Simulation summary

At the PBEsol+DMFT level, ThCr2Si2-type BaRu2As2 (I4/mmm) shows an electronic specific heat coefficient of 4.635 mJ/(mol K²). When it is measured, the Sommerfeld coefficient is 4.9 mJ/(mol K²) (below 8 K, from the heat capacity, on a polycrystal).
According to PBEsol+DMFT, NbRhCoCu (F-43m) has an electronic specific heat coefficient of 4.196 mJ/(mol K²).